According to r2SCAN, Ag₄Cl₃F₂ (space group C2/c) has an avg. Bader charge (Ag) of 0.75 e, an avg. Bader charge (Cl) of -0.53 e and an avg. Bader charge (F) of -0.71 e.
According to r2SCAN, LaBiTc₂O₁₀ (space group P1) has a bulk elastic modulus of 22 GPa.
According to r2SCAN, BaPdGa₆ (space group P4/mmm) has an E_form of -0.5 eV atom⁻¹.
At the r2SCAN+rVV10 level, hexagonal InGaO₃(101̄2) on a cubic BaS(100) substrate shows an interfacial work of separation of 0.76 J m-2, a d_min (film–substrate) of 2.47 Å and an interface dipole Δ of 1.27 eV.
According to HSE06, monoclinic ZrO₂ has a computed Eg (direct) of 5.28 eV. When it is measured, the smallest direct gap is 5.3 eV (monoclinic, electron energy loss spectroscopy).
According to r2SCAN, a (101̄0) slab of ordered TaW₄.₅Mo₀.₅ (space group P3̄m1) (11.6 Å film) has a γ_surf of 3.7 J m-2.
According to r2SCAN shifted to the HSE06 gap, Fr2KInF6 (space group Fm-3m) has a zero-frequency electronic refractive index of 1.52, an ε∞ of 2.32, a refractive index at a wavelength of 589 nm of 1.53, an Abbe value of 83, a direct-transition absorption onset at α = 1 × 10⁴ cm⁻¹ of 7.78 eV and a computed onset–gap separation (E_onset − E_gap) of 0.23 eV.
At the r2SCAN level, the (331) surface of Co6NiGe (space group Fm-3m) shows a γ_surf of 2.1 J m-2.
According to r2SCAN, AcRh₂Si (space group Cmcm) has an ε2^inter(0.5 eV) of 36, an ε2^inter(0.75 eV) of 33, an ε2^inter(1 eV) of 29, an ε2^inter(1.25 eV) of 31, an ε2^inter(1.5 eV) of 25 and an ε2^inter(2 eV) of 19.
At the HSE06 level, the boron-fluorine pair (B_Mg–F_O) in periclase (MgO) (remark: B_Mg–F_O can rearrange into a lower defect) shows a defect magnetic moment μ in the q = +2 state of 0 μB, a defect magnetic moment μ in the q = +1 state of 1 μB, a defect magnetic moment μ in the q = 0 state of 0 μB and a defect magnetic moment μ in the q = -1 state of 1 μB.
At the r2SCAN level, NaSr3RuO6 (space group R-3c) shows a rigidity modulus of 60.3 GPa, an E of 152 GPa, a Poisson ratio (ν) of 0.26, a calculated density of 5.20 g/cm3, a B of 104 GPa and an elastic anisotropy (universal index) of 0.04.
According to PBEsol+DMFT, Hf3Pd2Sn3 (space group P-62m) has a maximum dynamically screened moment of a d shell in the paramagnetic state of 0.000 μB, a highest instantaneous on-site magnetic moment of the d electrons of 0.787 μB and a m*/m_band of 1.006.
According to r2SCAN, Ba₂Zn₄In₃Ge (space group P4̄m2) has a bulk elastic modulus of 48 GPa.
At the r2SCAN level, BaCo₂Al₅ (space group Immm) shows a plasma energy of 3.42 eV, a Fermi-surface rms average of vF of 4.20 ×10⁵ m/s, a ρ0 × λ of 18.9 ×10⁻¹⁶ Ω m², a minimum unscreened plasma frequency of 1.95 eV, a largest principal value of ωp of 4.63 eV and a resistivity scaling figure of merit ρλ for the best axis of 10.7 ×10⁻¹⁶ Ω m².
According to r2SCAN+U, K₃FeIn₂O₆ (space group C2/m) has a CBM effective mass of 1.80 mₑ.
According to r2SCAN+rVV10, KLiIn₂I₈ (space group P3̄) has an E_hull of 23 meV per atom, a cohesive energy (E_coh) of 2.53 eV atom⁻¹, a calculated density of 4.39 g/cm3 and a SOC-corrected formation energy of -0.898 eV atom⁻¹.
According to r2SCAN with the coupling to phonons, Mg₆B₂N (space group P3̄m1) (spin-orbit: if heavy) has a linear specific heat coefficient γel (r2SCAN, incl. any SOC correction) of 6.04 mJ/(mol K²).
According to MACE-MPA-0 (machine-learned potential), ordered GaAs₀.₈Sb₀.₂ (space group Cm) has a min. optical phonon freq. at Γ (imag. as negative) of 55.93 1/cm.
At the r2SCAN level, CaPd2Ge (space group Pnma) shows a ρλ product along the least favorable axis of 23.8 ×10⁻¹⁶ Ω m².
At the r2SCAN level, Zn₄CdS₄Se (space group I4̄) shows a CBM effective mass of 0.17 mₑ.
At the HSE06 level, Ba₄Zn₃Fe₂Si₃O₁₆ (space group P2₁) shows a computed Eg (direct) of 4.49 eV.
At the r2SCAN level, Ca₂PF (space group Pmmn) (at 300 K) shows a median mean free path of heat carriers of 16 nm, a median vg of heat-carrying phonons of 3.2 km s⁻¹ and a median lifetime of the phonons responsible for heat conduction of 4.7 ps.
At the r2SCAN level, ordered Hf₂Ga₀.₅Al₀.₅ (space group P4/mcc) shows a Vzz(Hf) of 11.7 ×10²¹ V/m², an EFG asymmetry parameter η at the Hf site of 0.75, a magnitude of the Hf quadrupole coupling constant of 956 MHz, a frequency of the uppermost Hf NQR line of 192 MHz, a Vzz(Ga) of 7.76 ×10²¹ V/m² and an EFG asymmetry parameter η at the Ga site of 0.00.
At the r2SCAN+rVV10 level, Hf₀.₅₃Al₀.₃₄Sr₀.₁₃O₀.₇₅N₀.₆₄ glass (remark: a learned potential made the glass) shows an electronic dielectric constant εel of 4.72 and a zero-frequency dielectric constant of 17.7.
According to r2SCAN, Hf₃RuAl₃Ge₂ (space group P6̄2m) has a DOS at the Fermi level of 0.50 per eV per atom.
According to HSE06 with spin–orbit coupling, hole carriers in Sr₃MgPtO₆ (space group R3̄c) (remark: The holes are so heavy that they may hop rather than move in bands, which the calculation assumes) has a Seebeck coefficient (1e+18 cm⁻³ doping, 600 K) of 781 μV/K, a Seebeck coefficient (1e+19 cm⁻³ doping, 600 K) of 583 μV/K, a Seebeck coefficient (1e+20 cm⁻³ doping, 600 K) of 384 μV/K and a Seebeck coefficient (1e+21 cm⁻³ doping, 600 K) of 181 μV/K.
According to r2SCAN, La2Rh3AuAs4 (space group P-4m2) has a Vzz(La) of 1.20 ×10²¹ V/m², an EFG asymmetry parameter η at the La site of 0.23, a magnitude of the La quadrupole coupling constant of 5.98 MHz and a frequency of the uppermost La NQR line of 1.27 MHz.
At the r2SCAN+U level, a (001) slab of BaFe₂(PO₄)₂ (space group P1) (Fe-terminated, with O beneath, from the bulk band edges) shows an E_vac − E_CBM of 2.3 eV.
At the r2SCAN+U level, NaPb2VF8 (space group P-1) shows an abs(m_spin) on V (SOC) of 1.53 μB.
According to HSE06, Sr₅GeSb₂ (space group Pnma) has a computed Eg (direct) of 0.86 eV.
According to r2SCAN shifted to the HSE06 gap, Cu₃PO₄ (space group P3̄m1) has a refractive index at 589 nm (E ⊥ c) of 2.26 and a refractive index along the c axis at 589 nm of 2.21.
According to PBEsol, Ta₃Ga₂N (space group P4₁32) has a computed electronic band gap of 0.0 eV.